| Formula | Space group | System | experiment | Functional | Remark | Result |
|---|---|---|---|---|---|---|
| zinc-blende CdSe | F-43m | +1% biaxial strain in the (001) plane | unstrained CdSe (P63mc): Poisson's ratio 0.38 (polycrystal, 295 K, from pulse-echo speeds of sound), longitudinal speed of sound 3.63 km/s, transverse speed of sound 1.54 km/s (300 K), Debye temperature 181 K | GGA-PBEsol | - | VRH Poisson's ratio 0.359; polycrystalline longitudinal sound velocity 3.539 km/s; isotropic aggregate VS 1.661 km/s; θD from elastic constants 182.8 K |
| yttrium scandium gallium nitride YScGa2N4 | P4mm, tetragonal | - | - | LDA | doubtful | CBM effective mass 0.26 m₀ |
| sodium platinum antimonide NaPtSb | F-43m, cubic | wavelength: 633, thickness: 10 | - | PBEsol, from the optical spectrum | - | free-carrier plasma frequency ωp 6.16 eV |
| antiperovskite MgCNi3 | - | +0.8% uniaxial strain along [001] | - | MACE-MPA-0 (machine-learned potential) | - | ΔE vs. the undeformed cell 0.565 meV per atom; stress along the uniaxial loading direction (positive for tension) 2.023 GPa |
| α-V2O5 | Pmmn | sheet, 2 layers | - | PET-OMat-S+D3(BJ) (machine-learned potential) | - | cleaving energy 0.45 J m-2 |
| zinc gold oxide ZnAu2O4 | P21/c, monoclinic | - | - | HSE06 | - | computed energy gap 2.52 eV |
| Bi3Se4Br | C2/m, monoclinic | - | - | r2SCAN+rVV10 | - | magnetic moment 0.00 Bohr magnetons per atom |
| ZnSnF6 | Pn-3 | ion: Mn2+ | - | a hybrid's calculation of manganese's light (HSE06 ΔSCF on r2SCAN+U's structure, scaled to measurement) | - | Mn²⁺ emission energy 2.35 eV |
| intermetallic Nb6PdAu | Pm-3, cubic | - | - | LDA | - | formation energy per atom -0.16 eV per atom |
| Rb2O (rubidium oxide) | P-3m1, trigonal | - | Rb2O (Fm-3m): density 4 g/cm³ | rev-vdW-DF2 | - | mass density 3.45 g/cm³ |
| wurtzite ZnO | P63mc | at 2.5 GPa | ZnO (P63mc) at ambient pressure: thermal conductivity 0.6 W/(cm K), thermal conductivity 54 W/(m K) (single crystal, along c, 300 K); ZnO (wurtzite, P63mc) at ambient pressure: thermal conductivity 60 W/(m K) (in the basal plane) | GGA-PBEsol | - | lowest q = 0 optical phonon frequency ν_opt (minus sign if imaginary) 91.74 1/cm; mean phonon thermal conductivity κph at a temperature of 300 K 46.08 W/mK; basal-plane (⊥ c) lattice thermal conductivity at room temperature 43.12 W/mK; c-axis component of the lattice thermal conductivity tensor at room temperature 51.99 W/mK; mean phonon thermal conductivity κph at room temperature, excluding phonon-isotope scattering 51.70 W/mK |
| WMoS2Te2 | Cm, monoclinic | sheet, 1 layer | - | PET-MAD-S 1.6+D3(BJ) (machine-learned potential) | - | cleaving energy 0.49 J m-2 |
| tantalum titanium carbide Ta2TiC3 | I4/mmm, tetragonal | - | - | r²SCAN | - | formation energy per atom -0.90 eV per atom |
| ThOTe (thorium oxytelluride) | P4/nmm, tetragonal | no spin | ThOTe (P4/nmm): optical gap 1.45 eV (at an unstated temperature, by optical absorption, on a single crystal) | r2SCAN+rVV10 | - | computed minimum vertical gap between the valence and conduction bands 0.59 eV |
| TaOF3 | Cmcm | - | - | r2SCAN+rVV10 | - | V/N 12.8 Å^3/atom |
| intermetallic SrCoPd4 | Cmmm, orthorhombic | - | - | r²SCAN | - | computed energy gap 0.00 eV |